{"compound": "rhombohedral Ca3NiTiO6", "space_group": "R-3c", "method": "HSE06", "computed least direct gap [eV]": 4.60}
{"compound": "tetragonal Rb3TcO4", "space_group": "I-42m", "system": "ε_[100] = -1%, uniaxial", "method": "r2SCAN", "mean electron mass [m_e]": 1.64}
{"compound": "orthorhombic ordered Hg0.5Cd0.5Te", "space_group": "Pbam", "method": "DD-RSH-CAM with spin-orbit coupling", "computed band gap [eV]": 1.19}
{"compound": "Zr4CO", "space_group": "Pnc2", "method": "r2SCAN", "superconducting temperature at other mu star (0.10) [K]": 6.1, "superconducting temperature at other mu star (0.16) [K]": 2.9}
{"compound": "orthorhombic YErC4", "space_group": "Cmmm", "system": "in the LaYC4 lattice", "method": "HSEsol", "net moment [μB/atom]": 0.50}
{"compound": "CH3CsN2O", "space_group": "P212121", "system": "neutral H vacancy, site 4a at 0.16 0.23 0.44, H-rich", "method": "r²SCAN+rVV10", "defect formation energy [eV]": 2.06}
{"compound": "YNi2Ga2C", "space_group": "P4/mmm", "method": "r²SCAN+rVV10", "density of states within about 0.2 eV of the Fermi level [states/eV per atom]": 0.398}
{"compound": "monoclinic HfZrV2Se2Te6", "space_group": "Pm", "method": "MVS", "density of states within about 0.4 eV of the Fermi level [states/eV per atom]": 0.518, "spin polarisation near the Fermi level [%]": 67.76, "largest spin moment on one atom [μB]": 1.597}
{"compound": "orthorhombic Ni6Rh5Cu", "space_group": "Cmmm", "method": "r2SCAN", "energy of formation [eV/atom]": 0.03}
{"compound": "tetragonal SrNi4Si6", "space_group": "I-42m", "method": "r2SCAN", "reflectance (450 nm) [%]": 55, "reflectance (550 nm) [%]": 54, "reflectance (633 nm) [%]": 46, "reflectance (650 nm) [%]": 44}
{"compound": "FrPtClF5", "space_group": "Cm", "method": "r²SCAN-L", "remark": "doubtful: the cell and its end members may not have kept one structure", "energy of mixing from FrPtF6 and FrPtCl6 in the R-3m structure [meV/atom]": -8.542}
{"compound": "hexagonal CaAs", "space_group": "P-62m", "method": "r²SCAN+rVV10", "elastic constant (C11) [GPa]": 96.7, "elastic constant (C12) [GPa]": 36.6, "elastic constant (C13) [GPa]": 23.2, "elastic constant (C33) [GPa]": 107, "elastic constant (C44) [GPa]": 32.6}
{"compound": "orthorhombic RbFe2S3", "space_group": "Cmcm", "method": "r2SCAN", "remark": "without LO-TO splitting", "top optical phonon [cm-1]": 408}
{"compound": "Na(110) on TiO2(001) (brookite structure)", "method": "r²SCAN+rVV10", "remark": "this method failed its lab check", "work of separation [J/m²]": 1.13, "work of adhesion (at most twice the metal's surface energy) [J/m²]": 0.53, "contact angle [degrees]": 0}
{"compound": "rhombohedral GaAlSbAs", "space_group": "R3m", "method": "r²SCAN + SOC", "remark": "The undoped crystal's own electrons and holes change the coefficient by 10 μV/K or more up to 10¹⁹ per cm³ at 300 K, up to 10¹⁹ at 600 K and up to 10²⁰ at 900 K, and the second set's often at heavier doping and lower temperature too. Those values, of which some even have their sign reversed, hang on the gap, and on giving electrons and holes the same relaxation time. r2SCAN usually makes a gap too narrow. HSE06 gives these bands a gap of 0.04 eV", "undoped conductivity over relaxation time (300 K) [×10¹⁸ per Ω m s]": 0.82, "undoped conductivity over relaxation time (600 K) [×10¹⁸ per Ω m s]": 2.3, "undoped conductivity over relaxation time (900 K) [×10¹⁸ per Ω m s]": 4.1}
{"compound": "tetragonal MgHgPb2P4", "space_group": "I-4", "method": "HISS+SOC", "mean electron mass [m_e]": 0.06}
{"compound": "cubic Rb2KCrF6", "space_group": "Fm-3m", "method": "r²SCAN+U", "volume [Å³/atom]": 17.1, "lab value": "volume 17.14 Å³/atom (diffraction)"}
{"compound": "CrCo3", "space_group": "P63/mmc", "system": "(0001) surface, 7.8 Å film", "method": "LDA", "remark": "doubtful", "net moment [μB/atom]": 0.31}
{"compound": "rhombohedral ScHI2", "space_group": "R3m", "system": "+3% shear, axes [1-100] and [0001]", "method": "mBJ", "hole mass (harmonic mean over directions) [m_e]": 0.911}
{"compound": "Y3Pd2Zn3", "space_group": "P-62m", "method": "r2SCAN", "states at the Fermi level [per eV per atom]": 0.55}
{"compound": "NbOsP", "space_group": "F-43m", "method": "HSE12", "lowest optical phonon at the zone centre (negative if imaginary) [cm⁻¹]": 246.9}
{"compound": "orthorhombic aluminum molybdate", "method": "r²SCAN + SOC", "valence spin splitting [meV]": 0.00, "valence spin splitting coefficient α [eV Å]": 0.00, "conduction spin splitting [meV]": 0.00, "conduction spin splitting coefficient α [eV Å]": 0.00}
{"compound": "a-Hf0.3333O0.6667", "system": "C interstitial (C(i))", "method": "HSE06", "remark": "this method failed its lab check; a learned potential made the glass; often metastable", "standard deviation over sites of the transition level above valence band (+1/0) [eV]": 0.36, "standard deviation over sites of the transition level above valence band (0/-1) [eV]": 0.29, "standard deviation over sites of the transition level above valence band (+1/-1) [eV]": 0.18, "standard deviation over sites of the transition level above valence band (-1/-3) [eV]": 0.33}
{"compound": "monoclinic CuSc2(P2O7)2", "space_group": "P21/c", "method": "r2SCAN", "magnetisation [T]": 0.040}